formula & space group & system & experimental value & theory & remark & result \\
\hline
tetragonal HfTiB$_{2}$ & P4/mmm, no. 123 & - & - & PBEsol & - & Debye temperature from elastic wave velocities 472.4 K \\
Sr2ZnN2 & I4/mmm & - & - & PBE & - & electron effective mass m* 0.35 m₀ \\
Rb4Br3F & Pm-3m & - & - & revPBE & doubtful & harmonic average of the effective mass of holes over crystal directions 6.293 m₀ \\
trigonal Mg$_{2}$Ti$_{4}$C$_{3}$O$_{3}$ & P$\bar{3}$m1, no. 164 & - & - & r2SCAN & - & electrical resistivity of a square nanowire 8 nm wide at room temperature (r2SCAN) 31.1 μΩ cm \\
beta-ReCl$_{4}$ & - & - & - & r2SCAN+rVV10 & - & site magnetic moment (max.) 1.26 Bohr magnetons; spontaneous magnetization 0.00 T; energy change from FM to the most stable non-FM ordering -57 meV per magnetic atom \\
KLa2MnS5 & I4/mcm & - & - & r2SCAN & - & density ρ 3.99 g cm⁻³; formation energy with respect to competing phases 74 meV per atom; cohesive energy of the solid 4.84 eV/atom; electronic density of states at the Fermi level N(E$_{F}$) 0.46 per eV per atom \\
tetragonal HfTiGe$_{2}$ & P4/mmm, no. 123 & - & - & PBE & - & DOS within ~0.2 eV of E$_{F}$ 0.287 states/eV per atom; avg. Fermi velocity v$_{F}$ 3.567 10⁵ m/s \\
Zr3SiN & Cmcm & - & - & r2SCAN & - & net magnetic moment μ 0.00 Bohr magnetons per atom \\
zinc blende GaP & - & - & hole mass 0.6 m_e (single value) & PBE & - & harmonic average of the effective mass of holes over crystal directions 0.214 m₀ \\
orthorhombic Rb$_{2}$AgTaS$_{4}$ & Fddd, no. 70 & - & - & the Bethe-Salpeter equation (on r2SCAN's bands) & - & total oscillator strength of the lowest bright exciton 0.28 per nm³; singlet–triplet exchange splitting of the lowest exciton 239.8 meV; first bright exciton's oscillator strength in its most strongly absorbed polarisation 0.8 per nm³; Bethe-Salpeter binding energy E$_{b}$ of the first singlet exciton 1.061 eV; splitting between the lowest singlet and the lowest bright exciton 474 meV; splitting between the lowest singlet and the first non-dark singlet 0.000 meV \\
Na4SiSe4 & I-42m & - & - & r2SCAN & - & shear modulus μ 7 GPa; E-modulus 20 GPa \\
tetragonal NiAl & P4/mmm, no. 123 & on the lattice of TiAl & - & PBEsol & - & lowest zone-center optical phonon frequency (negative if imaginary) 46.23 cm⁻¹ \\
InGaAl4Sb6 & P3m1 & - & - & r2SCAN & - & calculated energy gap between occupied and unoccupied states 0.477 eV \\
trigonal Mn$_{2}$I$_{3}$Br & P3m1, no. 156 & - & - & r2SCAN+rVV10 & - & electron effective mass m* 1.35 m₀ \\
ZnO & F-43m & - & band gap 3.27 eV (zinc blende) & PBEsol & - & calculated band-gap energy 0.58 eV \\
cubic CdCo$_{2}$Ge & Fm$\bar{3}$m, no. 225 & - & - & LDA (VWN) & - & DOS within ~0.2 eV of E$_{F}$ 0.905 states/eV per atom; avg. Fermi velocity v$_{F}$ 2.429 10⁵ m/s; spin polarization near E$_{F}$ 13.30 %; largest atomic spin magnetic moment 0.124 Bohr magnetons \\
AuZn4Ga4 & I4/mmm & - & - & r2SCAN & - & calculated band-gap energy 0.00 eV \\
Mg2HfB6 & P6/mmm & - & - & r2SCAN+rVV10, from the optical spectrum & - & conduction-electron plasma energy 5.18 eV \\
BiP6F3 & P-1 & - & - & r2SCAN+rVV10 & - & density ρ 4.30 g cm⁻³; formation energy with respect to competing phases 25 meV per atom; cohesive energy of the solid 3.69 eV/atom \\
rhombohedral CdHgSe$_{2}$ & R3m, no. 160 & - & - & PET-OMAD-S (machine-learned potential) & - & cell volume per atom 28.5 A^3/atom \\
tetragonal Sm$_{2}$Lu$_{2}$BiSb & I4mm, no. 107 & - & - & PBEsol & - & f → unoccupied band transition energy within Hubbard-I 5.7 eV \\
monoclinic Co$_{2}$(AsO$_{4}$)Cl & P2$_{1}$/m, no. 11 & - & - & r2SCAN & - & net magnetic moment μ 0.00 Bohr magnetons per atom \\
orthorhombic BaVS$_{3}$ & Cmc2$_{1}$, no. 36 & - & - & r2SCAN & - & transport spin polarization for the optimal current direction 0.0 %; largest altermagnetic band splitting 0.00 eV; average altermagnetic spin splitting 0.000 eV; altermagnetic (AM) stabilisation energy ΔE = min(E$_{non}$-AM) − min(E$_{AM}$) -28.9 meV per magnetic atom \\
TcRh2 & P-3m1 & - & - & r2SCAN & - & ΔH$_{f}$ -0.09 eV/atom \\
rhombohedral Mg$_{2}$Ni$_{3}$B & R$\bar{3}$m, no. 166 & on the lattice of Mg2Ni3P & - & r2SCAN & - & DOS within ~0.2 eV of E$_{F}$ 0.490 states/eV per atom; Drude plasma energy ħω_p averaged over directions 3.725 eV; free-carrier plasma energy in the ab plane 2.953 eV; c-axis Drude plasma frequency 4.918 eV; ρ × λ (directional average) 14.93 10⁻¹⁶ Ω m²; basal-plane resistivity scaling figure of merit (ρ$_{0λ}$) 22.21 10⁻¹⁶ Ω m² \\
tetragonal KCrCoP$_{2}$ & I$\bar{4}$m2, no. 119 & j: 0.55, double counting: fixed, kelvin: 600 & - & PBEsol+DMFT at 600 K with J = 0.55 eV and a fixed double counting, paramagnetic & - & energy gap from paramagnetic DMFT 0.0 eV; mass enhancement m*/m from DFT+DMFT 1.7; γ per formula unit (DMFT) 29.7 mJ/(mol K²); DMFT long-time local moment along one axis in the paramagnetic state, maximum over sites 0.9 Bohr magnetons; largest DMFT instantaneous local moment m$_{inst}$ along the spin quantisation axis 2.08 Bohr magnetons \\
rhombohedral CaCN$_{2}$ & R$\bar{3}$m, no. 166 & - & a = 3.701, c = 14.714 Å (diffraction), density 2.3 g/cm³ (given as specific gravity) & PBEsol & - & cell parameter a 3.658 angstrom; unit cell dimension c 14.77 angstrom; density ρ 2.332 g cm⁻³; mean NN distance 1.537 angstrom \\
trigonal RbTl$_{2}$IBr$_{2}$ & P$\bar{3}$m1, no. 164 & - & - & r2SCAN+rVV10 & - & net magnetic moment μ 0.00 Bohr magnetons per atom \\
orthorhombic LuB$_{3}$O$_{6}$ & Ibam, no. 72 & - & - & G0W0 from r2SCAN & - & minimum direct gap from r²SCAN-based G₀W₀ 8.49 eV; direct QP gap minus fundamental QP gap (G_0W_0 from r2SCAN) 0.48 eV \\
trigonal LiAlTe$_{2}$ & P3m1, no. 156 & - & - & HSE06 & - & calculated minimum direct band gap 1.24 eV \\
hcp Mg & P63/mmc & - & volume 23.24 Å³/atom (diffraction) & rSCAN & - & cell volume per atom 22.6 A^3/atom \\
CaNi2Si2 & I4/mmm & (112) surface, no spin & - & r2SCAN & - & WF 3.86 eV \\